Computed values

## In5AlP4Sb2 (space group Pm)
HSE06 hybrid DFT results
calculated bandgap energy: 0.43 eV

## ZnAu5Sb (space group P4/mmm, No. 123)
HSE06 hybrid DFT results
calculated bandgap energy: 0.00 eV

## ordered Sr0.5Ca0.5PdAl2Si (space group C2, No. 5)
MN15-L results
calculated bandgap energy: 0.00 eV

## FeSiO3 (space group C2/c)
r2SCAN+U results
calculated bandgap energy: 2.60 eV

## Zr2NbVN4 (space group P3m1)
HSE06 hybrid DFT results
calculated bandgap energy: 0.00 eV

## Nb2ZrZnO8 (space group P2, No. 3)
r2SCAN meta-GGA results
calculated bandgap energy: 3.42 eV

## WNa5O6 (space group C2/m, No. 12)
HSE06 hybrid DFT results
calculated bandgap energy: 0.36 eV

## 2H-niobium(IV) sulfide (space group P63/mmc, No. 194), under uniaxial strain of +2% in the [11-20] direction
revTPSS results
calculated bandgap energy: 0.00 eV
measured: unstrained NbS2 (P63/mmc): band gap = 0 eV (a metal, no gap)

## AlBiO4 (space group Cmcm)
HSE06 hybrid DFT results
calculated bandgap energy: 1.89 eV

## ordered In0.8Ga0.2P0.8As0.2 (space group I-4m2, No. 119), P = 0.5 GPa
DSH results
calculated bandgap energy: 1.36 eV

## C6H12S2 (space group P-1, No. 2), P = 1.5 GPa
evGW0@r2SCAN results
calculated bandgap energy: 5.01 eV

## FeGe3 (space group P-1)
HSE06 hybrid DFT results
calculated bandgap energy: 0.00 eV

## TaInZn2N4 (space group Pmn21, No. 31)
HSE06 hybrid DFT results
calculated bandgap energy: 2.95 eV

## MoPO5 (space group C2/c, No. 15)
r2SCAN meta-GGA results
calculated bandgap energy: 0.00 eV

## LaSrLiO3 (space group Pnma, No. 62)
HSE06 hybrid DFT results
calculated bandgap energy: 4.83 eV

## Sn3GeSi2 (space group C2221, No. 20)
DFT-LDA results
calculated bandgap energy: 0.21 eV